InZnAsO (R-3m); DFT-HSE06; average DOS within approximately ±0.2 eV of the Fermi level 0.151 states/eV per atom
KBi3O4Br2 (Amm2); DFT-r2SCAN; energy above the ground-state hull 8 meV per atom; cohesive energy of the solid 3.61 eV atom⁻¹; density 7.09 g/cm³; DFT+SOC formation energy -1.309 eV atom⁻¹
NaLi3Sr2S4 (Cm), constrained to the NaLi3Sr2Se4 lattice; DFT-PBEsol; lowest q = 0 optical phonon frequency ν_opt (minus sign if imaginary) 67.64 cm⁻¹; direction-averaged optical dielectric constant 4.173; orientationally averaged refractive index in the long-wavelength limit 2.043
Ni4Pd (I4/mmm), (107) slab; r2SCAN+rVV10; E_surf 2.28 J m-2
Tl2TiO3 (Pnma); DFT-r2SCAN; bulk modulus B 25.3 GPa
NaBaAgSnSe4 (I-4); DFT-PBEsol; average volume per atom 28.1 Å3/atom
Sc3MgNi8 (R3m); DFT-r2SCAN; electronic DOS at the Fermi energy 0.58 per eV per atom
FeTaCSe2 (P3m1); r2SCAN+D3(BJ); density 8.687 g/cm³; mean NN distance 2.258 angstrom; lattice constant a 3.254 angstrom; length of lattice vector c 8.478 angstrom; average distance from the Fe site to its 3 nearest neighbors 2.028 angstrom
C24H26Cr (P-1); r2SCAN+rVV10; conduction-band effective mass 31.00 m_e
Mg6Pd2Zn (P-3m1), (11-20) slab, 9.2-Å-thick slab; DFT-HSE06 (remark: doubtful: it includes the strain energy of another functional's geometry); E_surf 0.86 J m-2
RhGaAl2 (Cmcm); DFT-r2SCAN; elastic tensor component C44 56.9 GPa; elastic tensor component C55 81.3 GPa; elastic tensor component C66 67.4 GPa
Sn2Si7C (R3m), +1.5% equibiaxial strain in (0001), other strain components zero; DFT-r2SCAN; lowest q = 0 optical phonon frequency ν_opt (minus sign if imaginary) 54.09 cm⁻¹
amorphous Sb45Ge25Te16Se14; r2SCAN+rVV10 (remark: a learned potential made the glass; this method failed its lab check; its conductivities tend to be low); κAF at 600 K 0.161 W m⁻¹ K⁻¹
Sr3MoO6 (P21/c); DFT-r2SCAN; maximum polar-mode LO frequency ωLO 707 cm⁻¹
alpha-gallia, +3% equibiaxial strain in (10-10), other strain components zero; GFN1-xTB (tight binding); ΔE vs. the undeformed cell 15.07 meV per atom; average in-plane stress (σxx + σyy)/2 (tensile > 0) 6.708 GPa
Mg3TiIr4 (P4/mmm); DFT-r2SCAN; modulus of rigidity 94.6 GPa; Young's modulus 242 GPa; Poisson's coefficient ν 0.28; density 12.6 g/cm³; bulk modulus B 181 GPa; elastic anisotropy index Aᵁ 0.15
silicon carbide (P63mc), lithium at an interstitial site, at the chemical potential limit most favorable to the defect; r2SCAN with HSE06 band edges; midgap formation energy 1.30 eV
HoPd5As (P4/mmm); DFT-r2SCAN; average volume per atom 16.7 Å3/atom
MnCo2NiGa4 (R-3m); DFT-r2SCAN; unscreened Drude plasma frequency ħω_p 5.78 eV; lowest bare plasma energy over all polarisations 5.46 eV; ħω of the lowest plasmon 18.00 eV; absorptance averaged over the solar spectrum in the opaque limit 43 %; T_lum (film thickness 10 nm) 32 %; spectral extent of optical hyperbolicity 0.00 eV
C10H14MgN4O8 (P-1), (001) biaxial strain, ε = -1.5%; HSE06+D3; average volume per atom 9.1 Å3/atom [observed: unstrained C10H14MgN4O8 (P-1): volume 9.69 Å³/atom (293 K, diffraction)]
Cs3RhF6 (C2/m); optPBE-vdW (remark: doubtful: it includes the strain energy of another functional's geometry); formation energy per atom -2.55 eV atom⁻¹
Mg6TiO8 (Fm-3m), nitrogen incorporated on the oxygen sublattice, 24e (0.23, 0, 0); DFT-HSE06; trap level Et − Ev (3+/+) 0.26 eV; trap depth Ec − Et (3+/+) 5.20 eV; trap level Et − Ev (+/0) 1.22 eV; trap depth Ec − Et (+/0) 4.25 eV; trap level Et − Ev (0/-) 2.12 eV; trap depth Ec − Et (0/-) 3.35 eV
CdGaSbS (R3m), silicon incorporated on the gallium sublattice, at the chemical potential limit most favorable to the defect; r2SCAN+rVV10 with HSE06 band edges; formation energy E_f of the defect with charge +1 for a Fermi level at the top of the valence band 0.04 eV; formation energy E_f of the defect with charge 0 for a Fermi level at the top of the valence band 0.93 eV
TlSc2PuO8 (Cmmm); DFT-r2SCAN; average volume per atom 13.1 Å3/atom